The ionization potential of xenon is 12.13 eV. The measured ionization potential of cadmium is 8.99 eV. The ionization potential of the plutonium atom is 6.03 eV. Thulium's ionization potential is 6.18 eV.